DFT results

BaLa2Ag3 in P4/mmm, No. 123 / r2SCAN / unscreened plasma energy of free electrons: 4.09 eV / least unscreened plasma energy over polarisations: 3.22 eV / lowest plasmon: 9.93 eV / plasmonic quality −ε1/ε2 at 633 nm: 0.07 / sunlight absorbed by an opaque piece: 44 % / daylight through a 10 nm film: 42 %
Rb2Ni2CoS4 in Fmmm, No. 69 / r2SCAN / volume: 22.4 Å³ per atom
Ga2S3 in Imm2, No. 44, Sn dopant on a Ga site (SnGa) / HSE06 (remark: further charges may be stable) / transition level above valence band (+1/-1): 1.52 eV / transition level below conduction band (+1/-1): 1.07 eV
RuIrSb6 in C2/m / r²SCAN+rVV10 / plasma frequency: 1.88 eV / rms Fermi velocity: 2.35 ×10⁵ m/s / resistivity times mean free path: 38.2 ×10⁻¹⁶ Ω m² / lowest plasma frequency: 1.76 eV / highest plasma frequency: 1.96 eV / resistivity times mean free path along best axis: 36.2 ×10⁻¹⁶ Ω m²
LiInTeS4 in Imma, No. 74 / r2SCAN / energy above hull: 50 meV/atom / cohesive energy: 3.18 eV/atom / density: 3.90 g/cm³ / formation energy with spin-orbit coupling: -0.592 eV/atom
interface between Mg and Si(110) / r2SCAN / interface energy: 0.59 J/m²
Ag2Sb2O7 in C2/m, No. 12 / N12 (remark: doubtful: it relaxed to a cell whose proportions differ from the given one's by over 8%) / density of states within about 0.4 eV of the Fermi level: 0.342 states/eV per atom
Sr2PdBe in R3m / r²SCAN+rVV10 / density: 4.03 g/cm³ / energy above competing phases: 97 meV/atom / cohesive energy: 3.32 eV/atom / states at Fermi level: 0.63 per eV per atom
Ag3PSe4 in Pmn21, +1.5% biaxial strain in the (001) plane / r2SCAN / longest distance from Se to its first shell of neighbours: 2.247 Å / strain normal to the (001) plane: -1.350 %
Y4AuGa12 in Im-3m, No. 229, Au-197 Mossbauer data / r2SCAN / quadrupole splitting (Au): 0.00 mm/s
K2AgSnBr6 in I4/m / r²SCAN+rVV10 / field gradient Vzz (K): -1.09 ×10²¹ V/m² / field gradient's asymmetry (K): 0.00 / quadrupole coupling size (K): 1.58 MHz / highest NQR line (K): 0.792 MHz / field gradient Vzz (Ag): 1.66 ×10²¹ V/m² / field gradient's asymmetry (Ag): 0.00
Zr2CuAl4 in Cmcm, No. 63 / r2SCAN / elastic constant (C44): 84.4 GPa / elastic constant (C55): 111 GPa / elastic constant (C66): 34.5 GPa
brannerite-type MgV2O6 / r2SCAN / shear modulus: 38.9 GPa / Young's modulus: 95.7 GPa / Poisson ratio: 0.23 / density: 3.65 g/cm³ / hydrostatic bulk modulus: 30.1 GPa / universal anisotropy index: 5.1
interface between GdSi2 and Si(001), with interfacial Sr / r2SCAN / interface energy: 0.55 J/m²
BaAl2O4 in P6322, (10-10) surface, ending in Al2O over 2 O, from the bulk band edges / HSE06 / surface electron affinity: 2.11 eV
Bi2ZrF11 in Ibam, No. 72 / r2SCAN / nearest neighbours (Zr–F): 2.09 Å / nearest neighbours (Bi–F): 2.11 Å
Ca4In5Ga2 in P2/m, No. 10 / r2SCAN / plasma frequency: 4.85 eV / rms Fermi velocity: 6.85 ×10⁵ m/s / resistivity times mean free path: 15.7 ×10⁻¹⁶ Ω m² / lowest plasma frequency: 3.47 eV / highest plasma frequency: 6.48 eV / resistivity times mean free path along best axis: 9.76 ×10⁻¹⁶ Ω m²
Cs3MnF7 in P4/mbm, No. 127 / r²SCAN+U / magnetisation: 0.16 T
La3NiPd2 in P21/m, No. 11 / r2SCAN / reflectance (450 nm): 48 % / reflectance (550 nm): 54 % / reflectance (633 nm): 57 % / reflectance (650 nm): 57 %
kesterite Cu2CdGeS4 in I-4 / DD-RSH-CAM / calculated band gap: 2.02 eV [measured: Cu2CdGeS4 (Pmn21): band gap 2.04 eV (powder, external quantum efficiency edge)]
Fe2Co3Pt4 in C2/m, No. 12, (0 0 1) surface, 7.5 Å thin film / LDA / density of states within about 0.2 eV of the Fermi level: 1.283 states/eV per atom / spin polarisation near the Fermi level: -59.91 % / largest spin moment on one atom: 2.798 μB
Rb2CaCd2S4 in C2/m, No. 12 / r²SCAN+rVV10 / quadrupole coupling size (Ca): 3.96 MHz / highest NQR line (Ca): 0.843 MHz / field gradient Vzz (Cd): -7.69 ×10²¹ V/m² / field gradient's asymmetry (Cd): 0.71
Ag2BeGeS4 in I-4 / r2SCAN / band edge's slope at 300 K (conduction edge at a fixed lattice): -0.28 meV/K / band edge's zero point shift (conduction edge at a fixed lattice): -65 meV / band edge's shift at 300 K (conduction edge at a fixed lattice): -118 meV
Y2RhIrGa2 in Pmc21, No. 26 / r2SCAN / interband ε2 (3 eV): 13 / interband ε2 (5 eV): 7.8